First-principles data

FrCrP2S7 in C2 was studied in HSE06, where its calculated smallest direct gap equals 3.16 eV and its calculated band gap with SOC equals 3.10 eV.
Within r2SCAN, Sc2Pd9Au in P4/mmm is found to have a Sc 3d orbital occupancy per atom of 1.7, a centroid of the occupied Sc 3d PDOS (E_F = 0) of -2.63 eV, a Pd 4d orbital occupancy per atom of 9.3, a centroid of the occupied Pd 4d PDOS (E_F = 0) of -2.59 eV, an Au 5d orbital occupancy per atom of 9.7 and a centroid of the occupied Au 5d PDOS (E_F = 0) of -4.05 eV.
Within r2SCAN+U, the (001) surface of Na4CoO3 in Cc (remark: with the NH3 split) is found to have a cation-site NH3 adsorption energy of -0.99 eV.
RbWF6 in R-3 was studied in PET-OMat-S (machine-learned potential), where its lowest zone-center optical phonon frequency (negative if imaginary) equals 58.94 cm-1.
Experimentally, Ni2SiO4 (Pnma) has an ordered moment of 2.03 μB (for Ni, 2 K, neutron powder diffraction). Ni2SiO4 spinel was studied in TASK, where its largest local magnetic moment (spin contribution) equals 1.733 Bohr magnetons.
Within HSE06, SrPd4Ag in F-43m (remark: doubtful: it includes the strain energy of another functional's geometry) is found to have an enthalpy of formation of -0.41 eV per atom.
NbVPd4 in Pmmm was studied in r2SCAN, where its PDOS(E_F) of niobium 4d orbitals per eV per atom of Nb equals 0.97, its PDOS(E_F) of vanadium 3d orbitals per eV per atom of V equals 1.23 and its PDOS(E_F) of palladium 4d orbitals per eV per atom of Pd equals 0.28.
The (10-11) surface of Sr5Bi3 in P63/mcm (ending in SrBi over Sr and, on the other side, ending in Sr over Bi) was studied in r2SCAN+rVV10, where its averaged surface energy E_surf equals 0.71 J m-2 and its half the trace of the mean surface stress tensor (tensile positive) equals -0.2 N/m.
Within HSE06 with spin–orbit coupling, electron carriers in Ba2InSbS5 in Cmc2_1 is found to have a peak thermoelectric power factor per relaxation time at 300 K of 13 ×10¹⁰ W/(m K² s), a peak thermoelectric power factor per relaxation time at 600 K of 27 ×10¹⁰ W/(m K² s) and a peak thermoelectric power factor per relaxation time at 900 K of 38 ×10¹⁰ W/(m K² s).
Within r2SCAN, Sn on Hf's site next to interstitial Li in monoclinic HfO2 in P21/c is found to have an E_bind ((Sn_Hf–Li_i)^{+1} formed from Sn_Hf^{0} + Li_i^{+1}, positive means attraction) of 0.19 eV and an E_bind ((Sn_Hf–Li_i)^{-1} formed from Sn_Hf^{-2} + Li_i^{+1}, positive means attraction) of 0.70 eV.
Within r2SCAN, Ca2Ir4ZnAs3 in P-4m2 is found to have a reflectivity at 450 nm of 47 %, a reflectivity at 550 nm of 53 %, a reflectivity at 633 nm of 56 % and a reflectivity at 650 nm of 56 %.
Within r2SCAN, BaCa3Ni in Pm-3m is found to have an average imaginary part of the interband relative permittivity (800–2500 nm) of 24.
Within r2SCAN, RuP3O9 in P-1 (at 600 K) is found to have a lattice thermal conductivity along the a axis of 3.0 W/m·K, a κ_ph ∥ b of 2.7 W/m·K and a c-axis phonon thermal conductivity k_ph of 2.9 W/m·K.
VW11Pb in I4/mmm was studied in r2SCAN, where its mean specific surface energy of the Wulff polyhedron equals 0.58 J m-2, its percentage of total facet area from the dominant form in the equilibrium morphology equals 87 %, its ECS flatness equals 12.77, its elongation of the equilibrium crystal habit equals 1 and its ECS sphericity equals 0.39.
Rb2ZrCl4F2 in C2/m was studied in HSE06, where its calculated band gap equals 5.09 eV.
YMnAlS4 in Imma (at 300 K) was studied in r2SCAN, where its lattice contribution to the thermal conductivity equals 3.8 W/m·K, its isotopically pure κ_ph equals 3.8 W/m·K, its lattice contribution to the thermal conductivity with 100 nm grains equals 2.2 W/m·K, its phonon thermal diffusivity equals 2.1 mm²/s, its constant-volume heat capacity equals 1.75 MJ/(m³ K) and its heat-capacity-weighted relative anharmonic linewidth (% of phonon frequency) equals 3.0.
Within r2SCAN, Li2GeO3 in Cmc2_1 is found to have a vibrational Helmholtz free energy at 50 K of 78 meV/atom, a vibrational Helmholtz free energy at 100 K of 77 meV/atom, a vibrational Helmholtz free energy at 200 K of 71 meV/atom, a vibrational Helmholtz free energy at 298 K of 58 meV/atom, a vibrational Helmholtz free energy at 600 K of -14 meV/atom and a vibrational Helmholtz free energy at 1000 K of -164 meV/atom.
CuNiFeF6 in P42nm was studied in r2SCAN+U, where its F 2p orbital occupancy per atom equals 5.7 and its fluorine 2p band centre (filled states only, valence band top at zero) equals -5.46 eV.
BaLuP2O8 in P-3m1 (-2% biaxial strain in the (0001) plane) was studied in HSE03+SOC, where its mean density of states in a window of roughly ±0.4 eV centred on E_F equals 0.676 states/eV per atom, its ΔE vs. the undeformed cell equals 5.479 meV/atom and its average in-plane stress (σ_xx + σ_yy)/2 (tensile > 0) equals -2.858 GPa.
Within r2SCAN+rVV10, La3SbAs in Pnma is found to have a maximum sphere-projected spin moment of 0.15 Bohr magnetons.
Interstitial Na in amorphous Hf2Si2O5N2 (mean over sites, Fermi level at the valence band's top, against bcc Na) was studied in r2SCAN (remark: the same calculation in HSE06 failed its lab check in oxides; a learned potential made the glass), where its defect formation energy E_f in the +1 charge state equals -3.35 eV and its defect formation energy E_f in the 0 charge state equals -0.44 eV.
Within HSE06, a configurationally random alloy of BaxSr1−xCu2O2 (x = 0.125) in I4_1/amd is found to have a calculated band gap with SOC of 3.12 eV.
Within r2SCAN, CaCoSi in P4/nmm (remark: doubtful: it includes the strain energy of another functional's geometry) is found to have an enthalpy of formation of -0.47 eV per atom.
Tl4InBr7 in C2/m was studied in r2SCAN+rVV10, where its minimum In–Br interatomic distance equals 2.62 Å and its minimum Tl–Br interatomic distance equals 3.16 Å.